First-principles data

We ran DFT-PBE on lithium metaarsenate in R-3c, No. 167 (remark: doubtful: it includes the strain energy of another functional's geometry) and found that its heat of formation is -1.3 eV per atom.
When PbSnSe2 in R-3m, No. 166 is calculated with MACE-MPA-0 (machine-learned potential), the volume is 29 Å^3/atom.
We ran DFT-r2SCAN on Au2Sc in I4/mmm, No. 139 (remark: doubtful: it includes the strain energy of another functional's geometry) and found that its heat of formation is -0.9 eV per atom. As measured, it has a formation enthalpy of -250.2 kJ/mol (high-temperature direct synthesis calorimetry).
We ran DFT-PBEsol on rock salt titanium monocarbide (pressurized to 6 GPa) (remark: without LO-TO splitting) and found that its maximum zone-center phonon frequency (no LO-TO splitting) is 563 cm^-1.
When Al3CuPt in P3m1, No. 156 is calculated with r²SCAN+rVV10, the theoretical density is 7.38 g/cm3, the formation energy with respect to competing phases is 12 meV per atom, the E_coh is 4.93 eV per atom and the density of states at the Fermi level is 0.18 per eV per atom.
When LaTc2Ga2C in P4/mmm is calculated with DFT-r2SCAN, the volume is 16 Å^3/atom.
When CsTiCl3 in P63/mmc (-1.5% biaxial strain in the (0001) plane) is calculated with vdW-DF-cx (remark: doubtful: the k-mesh, or the interpolation on it, may be too coarse), the highest spin moment of any atom is 0.981 μ_B.
When LiZr2N3 in C2/m is calculated with DFT-r2SCAN, the formation energy with respect to competing phases is -31 meV per atom.
When BaBiAlS4 in P21/c (compare: mixture) is calculated with DFT-PBEsol, the volume V from the PBE functional revised for solids (PBEsol) is 25.04 Å^3/atom and the PBEsol formation energy is -1.187 eV per atom.
We ran DFT-PBEsol on ordered Mg0.5Cd0.5Te in P-4m2, No. 115 and found that its volume is 34 Å^3/atom.
We ran DFT-PBE on an As atom occupying a Si lattice site (AsSi) (site 2 of 4) in ordered Ge0.3Si0.7 in Imm2, No. 44 (doped with 2.86% arsenic) and found that its calculated energy gap between occupied and unoccupied states is 0.000 eV.
We ran r²SCAN+rVV10 on scandium oxyiodide in P4/nmm, No. 129 and found that its electron DOS mass is 5.67 m_0, its electron effective mass in the lightest direction is 2.07 m_0, its effective electron mass mn* in the direction of largest mass is 2.43 m_0, its energy separation to the next conduction band at the CBM is 0.09 eV, its hole density-of-states effective mass is 3.62 m_0 and its hole effective mass in the lightest direction is 0.40 m_0.
We ran DFT-r2SCAN on TiP2Se3S3 in P1 and found that its volume is 26 Å^3/atom.
We ran optB86b-vdW on TaWMoP3 in P3m1 and found that its volume is 15 Å^3/atom.
When Sn2Pb2AuRb3 in Pmmn, No. 59 is calculated with r²SCAN+rVV10, the shear modulus is 8 GPa and the Young's modulus (Y) is 20.7 GPa.
When NaBaLaI3Br3 in P-6 is calculated with r²SCAN with spin-orbit coupling, the conduction-band-edge spin splitting calculated with r²SCAN is 0.000 meV, the spin splitting at the top of the valence band with the r2SCAN meta-GGA is 0.000 meV, the spin-orbit split-off energy ΔSO (r2SCAN) is 0.797 eV, the Rashba parameter at the conduction band minimum (r2SCAN) is 0.00 eV Å and the valley splitting at the valence band maximum (r2SCAN) is 0.000 meV.